Calculated properties

formula, space group, case, functional, remark, E_f [eV per atom], observed
TaMoN₂, "P6̄m2, hexagonal", -, LDA, -, -1.12, -
Sr₂RhH₂, "I4/mmm, tetragonal", -, PBEsol, -, -0.43, -
NaAuH₂, "R3̄m, rhombohedral", -, r2SCAN, -, -0.23, -
Li₃V₂O₅, "Fddd, orthorhombic", -, r2SCAN+U, -, -2.46, -
CaSrTi2O6, P4/mmm, -, MACE-MPA-0+D3(BJ) (machine-learned potential), -, -3.35, -
RbLa₃O₅, "P6₃mc, hexagonal", -, r2SCAN, -, -3.25, -
Hf₃ReRu₂Si₃, "Amm2, orthorhombic", -, r2SCAN+rVV10, -, -0.95, -
10H-lead diiodide, -, "two-dimensional structure, 1 layer", MACE-MPA-0+D3(BJ) (machine-learned potential), -, -0.89, -
Li2AgBi, F-43m, -, HSE06, -, -0.43, -
YPt₂, "Fd3̄m, cubic", -, LDA+SOC, doubtful: it includes the strain energy of another functional's geometry, -1.10, -
BePd₂, "I4/mmm, tetragonal", -, rSCAN, doubtful: it includes the strain energy of another functional's geometry, -0.50, -
MoPt2-type VPt2, Immm, -, r2SCAN+rVV10, doubtful: it includes the strain energy of another functional's geometry, -0.60, "formation enthalpy = -111.6 kJ/mol, or -0.3856 eV/atom (direct synthesis calorimetry at 1473 K)"
Ca₃OsC, "Pmmm, orthorhombic", -, r2SCAN+rVV10, -, 0.06, -
CaMgGe, Pnma, -, r2SCAN, -, -0.66, -
GaB3P4, P-43m, -, PBEsol, -, -0.22, -
RbGaSe₂, "C2/c, monoclinic", -, r2SCAN, -, -1.12, -
HfZr₂NbN₄, "P6̄m2, hexagonal", -, LDA, -, -1.99, -
K₃Au₃Bi₂, "C2/m, monoclinic", -, r2SCAN+rVV10, -, -0.37, -
CsMgAlF₆, "Imma, orthorhombic", -, r2SCAN, -, -3.76, -
Au₄Zn, "Imma, orthorhombic", -, r2SCAN, -, 0.13, -
Pt₃C₂O₂, "P3̄1m, trigonal", -, PBEsol, -, -0.31, -
Cd2MgS2Se, I-4m2, -, WC, doubtful: it includes the strain energy of another functional's geometry, -0.86, -
CaMgSi₂P₄, "I4̄, tetragonal", -, r2SCAN, -, -0.61, -
Cs₂MnVO₄, "I4̄, tetragonal", -, r2SCAN+rVV10, -, -2.22, -